Simulation summary

Q: What does DFT (PBEsol) give for CdZnS$_{2}$ (P-4m2)?
A: The mean long-wavelength refractive index is 2.505.

Q: What does DFT (PBEsol) give for LaScO3 (P-6m2)?
A: The mean long-wavelength refractive index is 2.002.
In the lab, LaScO3 (Pnma) shows a refractive index of 2.11 (film, ellipsometry at 400 nm).

Task: estimate the DFT (PBEsol) result for InGaAlP$_{3}$ (Imm2).
Answer: mean long-wavelength refractive index 3.170

Q: What does DFT (PBEsol) give for diamond (C) ((001) in-plane biaxial strain of -2%)?
A: The mean long-wavelength refractive index is 2.414 and the birefringence Δn (n$_{e}$ − n$_{o}$) is 0.059.
Experimentally, unstrained C (diamond, Fd-3m) has a refractive index of 2.4 (optical). Experimentally, unstrained C (graphite, P63/mmc) has a size of the birefringence of 0.5 (single crystal).